Calculated properties

Sr2OsH6 (space group Fm-3m) was studied in an estimate of Ce³⁺'s light (r²SCAN+U ΔSCF and a learned potential's force constants), where its estimated Stokes shift of Ce³⁺ equals 0.10 eV and its estimated width of each of Ce³⁺'s two emission bands at 300 K equals 127 meV.

Sr2Sc2O5 (space group C2/m) was studied in an estimate of Ce³⁺'s light (r²SCAN+U ΔSCF and a learned potential's force constants), where its estimated Stokes shift of Ce³⁺ equals 0.56 eV and its estimated width of each of Ce³⁺'s two emission bands at 300 K equals 298 meV.